DFT results

PbHF$_3$ (space group P2$_1$/m)
functional: r2SCAN meta-GGA
volume: 12.5 Å³ per atom

Mg5CdPt4Au2 (space group I4/mmm)
functional: HSE06 hybrid DFT
volume: 16.5 Å³ per atom

La$_2$Ni$_2$Au (space group Cmmm), under biaxial strain of -1.6% in the (001) plane
functional: r2SCAN meta-GGA
volume: 21.1 Å³ per atom

1T-HfTe$_2$ (space group P-3m1), 0.5 GPa
functional: HSE06+D3(BJ)
volume: 27.7 Å³ per atom

KAuO$_2$ (space group Cmcm), under biaxial strain of +0.75% in the (001) plane
functional: optB88-vdW
volume: 19.4 Å³ per atom
lab value: unstrained KAuO2 (Pmmm): volume 15.75 Å³/atom (diffraction)

BiCdO$_2$Cl (space group P2$_1$/m)
functional: r2SCAN+D4
volume: 18.7 Å³ per atom
lab value: volume 18.65 Å³/atom (293 K, diffraction)

HfZrSSe$_3$ (space group P1)
functional: r2SCAN+D3(BJ)
volume: 24.7 Å³ per atom

InGaB$_2$N$_4$ (space group R3m)
functional: r2SCAN+rVV10+SOC
volume: 9.4 Å³ per atom

Ba$_2$CdIn$_2$O$_6$ (space group C2/m)
functional: PBEsol+D3(BJ)
volume: 16.7 Å³ per atom

fluorite-type PtAl$_2$ (space group Fm-3m), -2.4% [001] uniaxial strain
functional: r2SCAN meta-GGA
volume: 17.1 Å³ per atom
lab value: unstrained PtAl2 (Fm-3m): volume 17.20 Å³/atom (diffraction)

SrPdGaSi$_2$ (space group I-4m2)
functional: r2SCAN meta-GGA
volume: 18.7 Å³ per atom

CsHS (space group P2$_1$/m), under biaxial strain of +0.5% in the (010) plane
functional: DFT (PBEsol)
volume: 29.6 Å³ per atom

InAlSe$_3$ (space group Cmc2$_1$)
functional: r2SCAN+rVV10
volume: 25.7 Å³ per atom

Ba$_2$ThS$_6$ (space group P4$_2$/nmc)
functional: r2SCAN+rVV10
volume: 26.9 Å³ per atom
lab value: volume 26.68 Å³/atom (100 K, diffraction)

full-Heusler Cu$_2$MnIn
functional: HSE06+D3
volume: 14.5 Å³ per atom
lab value: volume 14.80 Å³/atom (diffraction)

C$_{12}$H$_{36}$GaI$_3$O$_6$S$_6$ (space group R-3)
functional: r2SCAN+rVV10
volume: 11.4 Å³ per atom